Compound  Space group  System  measured  Method  Remark  Volume [Å³ per atom]
rhombohedral TiNb3Cu2Al6  No. 160  -  -  r²SCAN  -  15
orthorhombic HfSeH2  No. 31  +1% [100] uniaxial strain  -  HSE06  -  12
tetragonal ZrTiPd  No. 129  -  -  r²SCAN  -  18
tetragonal Mn3Al5  No. 123  spin-unpolarized  -  r²SCAN  -  13
monoclinic Y5Ga2Ge2  No. 8  -  -  HSE06  -  24
tetragonal MnNi4  No. 87  -  -  LDA  doubtful  10
C26H36Cd2N2Se6  P-1  -  -  r²SCAN+rVV10  -  11
orthorhombic CdHgSSe  No. 25  -  -  SevenNet-l3i5 (machine-learned potential)  -  29
zinc-blende cobalt mononitride  -  -2% biaxial strain parallel to (110)  -  r²SCAN  -  9
VWTe4  Cm  -  -  r²SCAN+rVV10  -  25
tetragonal HfAu4Zn5  No. 123  -  -  r²SCAN  -  16
orthorhombic DyRhZn  No. 62  -  -  r²SCAN  -  18
Heusler UNi2In  -  +1.2% biaxial strain parallel to (001)  -  HISS  -  17
anti-CdCl2-type cesium oxide  -  -  volume 33.10 Å³/atom (diffraction)  SCAN  -  34
CsKSe  P42/mmc  -  -  mBEEF  -  45
Na3TaS4  I-42m  -  -  HSE06  -  28
Zr2Co2Cu  Immm  -  -  HSE06  -  15
tetragonal neodymium ditelluride (NdTe2)  No. 129  -  volume 29.30 Å³/atom (diffraction)  HSE06+D3  -  29
Cu2Au8Sn  C2/m  -  -  r²SCAN  -  17
triclinic Na2LiIBr6  No. 1  -  -  r²SCAN+rVV10  -  31
Cu2ZnSi0.125Ge0.875S4  No. 31  chemically disordered alloy  -  r²SCAN  -  18
orthorhombic AgCu3Al2  No. 65  -  -  r²SCAN  -  13
monoclinic Rb2CmTe3O12  No. 12  -  -  r²SCAN  -  16
Pr6Fe13As  I4/mcm  -  -  r²SCAN  -  19